Computed values

We ran PBE on NaBO2 (sodium metaborate) [R-3c, no. 167] and found that its a-axis lattice constant is 11.988 angstrom and its unit cell dimension c is 6.602 angstrom. In experiments on NaBO2 (R-3c), a = 11.93, c = 6.46 Å.

We ran PBEsol on a lead-on-aluminum substitution (Pb_Al) (next to 4 Co and 4 Fe) in Al4CoFe3 [P4/mmm, no. 123] (1 out of 16) and found that its a-axis lattice constant is 2.866 angstrom, its unit cell dimension c is 11.44 angstrom, its doped-site bond distance d_avg, averaged over the 8 nearest neighbours is 2.561 angstrom and its volumetric strain based on volume per atom is 2.616 %.

We ran r²SCAN on TlSe-type thallium indium ditelluride and found that its a-axis lattice constant is 8.657 angstrom and its unit cell dimension c is 7.278 angstrom. As measured, it has a = 8.494, c = 7.181 Å (diffraction).

We ran r²SCAN on Zr2GeC MAX phase [P63/mmc] and found that its a-axis lattice constant is 3.342 angstrom, its unit cell dimension c is 13.69 angstrom, its density is 6.696 g cm⁻³, its ⟨d_NN⟩ is 2.456 angstrom, its shortest C–neighbor distance in the first coordination shell is 2.312 angstrom and its maximum first-shell bond length around carbon is 2.312 angstrom.

We ran r²SCAN on AlLiC [F-43m, no. 216] and found that its a-axis lattice constant is 4.897 angstrom, its density is 2.598 g cm⁻³ and its ⟨d_NN⟩ is 2.120 angstrom.

When TiCa2O4 [P4_122, no. 91] is calculated with HSE06, the a-axis lattice constant is 6.565 angstrom, the unit cell dimension c is 8.802 angstrom, the density is 3.362 g cm⁻³, the ⟨d_NN⟩ is 2.036 angstrom, the shortest Ca–neighbor distance in the first coordination shell is 2.228 angstrom and the maximum first-shell bond length around calcium is 2.364 angstrom.

We ran PBEsol on Sn2AgNi [P2_1/m, no. 11] (uniaxially strained by -1.5% along [010]) and found that its a-axis lattice constant is 5.529 angstrom, its b is 4.000 angstrom, its unit cell dimension c is 7.214 angstrom, its density is 9.008 g cm⁻³, its ⟨d_NN⟩ is 2.663 angstrom and its shortest Sn–neighbor distance in the first coordination shell is 2.639 angstrom.

We ran optB88-vdW on antifluorite magnesium stannide [Fm-3m, no. 225] and found that its a-axis lattice constant is 6.783 angstrom. Measurements on it find a = 6.765 Å (300 K).

When double half-Heusler InNi2Ti2Sb is calculated with HSE06, the a-axis lattice constant is 5.879 angstrom, the unit cell dimension c is 11.78 angstrom, the density is 7.337 g cm⁻³, the ⟨d_NN⟩ is 2.532 angstrom and the average distance from Sb to its 4 nearest neighbors is 2.511 angstrom.

When Al3Pd2Co [P4/mmm, no. 123] is calculated with r²SCAN, the a-axis lattice constant is 2.930 angstrom, the unit cell dimension c is 9.294 angstrom, the density is 7.339 g cm⁻³, the ⟨d_NN⟩ is 2.562 angstrom and the shortest interatomic distance is 2.479 angstrom.

When Ti2ZrHfO8 [Pm, no. 6] is calculated with r²SCAN, the a-axis lattice constant is 6.185 angstrom, the b is 3.619 angstrom, the unit cell dimension c is 6.721 angstrom, the density is 5.971 g cm⁻³, the ⟨d_NN⟩ is 1.906 angstrom and the lattice parameter β (conventional cell) is 114.2 degrees.

When CuNiLa2Ge2 [P-6m2, no. 187] is calculated with PBEsol, the a-axis lattice constant is 4.161 angstrom, the unit cell dimension c is 8.392 angstrom, the density is 7.198 g cm⁻³ and the ⟨d_NN⟩ is 2.649 angstrom.

We ran HSE06 on Pb5Se4Te [C2/m, no. 12] (uniaxially strained by +0.75% along [001]) and found that its a-axis lattice constant is 14.62 angstrom, its b is 4.401 angstrom, its unit cell dimension c is 10.90 angstrom, its density is 8.069 g cm⁻³, its ⟨d_NN⟩ is 3.083 angstrom and its shortest Te–neighbor distance in the first coordination shell is 3.200 angstrom.

We ran r²SCAN+rVV10 on CaB4O7 (calcium tetraborate) [P2_1/c, no. 14] and found that its a-axis lattice constant is 7.747 angstrom, its b is 9.866 angstrom, its unit cell dimension c is 14.340 angstrom and its β angle is 121.79 degrees.

When K2Si2O5 (potassium disilicate) [Cc, no. 9] is calculated with BEEF-vdW, the a-axis lattice constant is 16.629 angstrom, the b is 11.459 angstrom, the unit cell dimension c is 10.102 angstrom and the β angle is 115.90 degrees.

When LuSbO4 [I41/amd] is calculated with HSE06, the a-axis lattice constant is 7.151 angstrom, the unit cell dimension c is 6.702 angstrom, the density is 6.992 g cm⁻³ and the ⟨d_NN⟩ is 1.935 angstrom.